PbAtBr2 [C2/m] by r2SCAN shifted to the HSE06 gap+SOC => refractive index at 589 nm (along b) 2.24, refractive index at 589 nm (at 28° from a) 2.38, refractive index at 589 nm (at 48° from c) 3.12
CrS2 [R3m] by r2SCAN+rVV10 shifted to the HSE06 gap => refractive index at 589 nm (across c) 4.34, refractive index at 589 nm (along c) 3.52
monoclinic Sr₂SnO₈H₈ [P2₁/c] by r2SCAN+rVV10 shifted to the HSE06 gap => refractive index at 589 nm (along c) 1.63, refractive index at 589 nm (along b) 1.66, refractive index at 589 nm (perpendicular to the bc plane) 1.66
cristobalite-type BPO₄ by r2SCAN shifted to the HSE06 gap => refractive index at 589 nm (across c) 1.59, refractive index at 589 nm (along c) 1.58; vs experiment: refractive index 1.6059 (in the basal plane, ordinary index at 400 nm), refractive index 1.6013 (cristobalite type, at 589 nm, along c)
triclinic C₁₀H₄I₂O₃ [P1̄] by r2SCAN+rVV10 shifted to the HSE06 gap => refractive index at 589 nm (at 24° from a) 1.72, refractive index at 589 nm (at 41° from c) 2.25, refractive index at 589 nm (at 32° from b) 2.29
monoclinic AcTlO₃ [P2₁/m] by r2SCAN shifted to the HSE06 gap => refractive index at 589 nm (at 3° from a) 2.08, refractive index at 589 nm (along b) 2.08, refractive index at 589 nm (nearly perpendicular to the ab plane) 2.20
tetragonal V₅CdTl₄O₁₅Cl [P4] by r2SCAN shifted to the HSE06 gap => refractive index at 589 nm (across c) 2.15, refractive index at 589 nm (along c) 2.18
C3H3Br2Cu2N3 [P63mc] by r2SCAN+rVV10 shifted to the HSE06 gap => refractive index at 589 nm (across c) 2.49, refractive index at 589 nm (along c) 2.36
orthorhombic CrEuGeO₅ [Pbam] by r2SCAN+U shifted to the HSE06 gap => refractive index at 589 nm (along a) 2.30, refractive index at 589 nm (along b) 0.76, refractive index at 589 nm (along c) 2.69
triclinic C₂₆H₃₂CaN₂O₁₄P₂ [P1̄] by r2SCAN+rVV10 shifted to the HSE06 gap => refractive index at 589 nm (at 45° from a) 1.56, refractive index at 589 nm (nearly perpendicular to the ac plane) 1.82, refractive index at 589 nm (at 39° from c) 1.94
monoclinic ZrNaRbS₃ [C2/c] by r2SCAN+rVV10 shifted to the HSE06 gap => refractive index at 589 nm (nearly perpendicular to the bc plane) 2.16, refractive index at 589 nm (along b) 2.33, refractive index at 589 nm (at 9° from c) 2.37
tetragonal ordered CsLiTe₀.₅Se₀.₅ [P4mm] by r2SCAN+rVV10 shifted to the HSE06 gap => refractive index at 589 nm (across c) 2.20, refractive index at 589 nm (along c) 2.18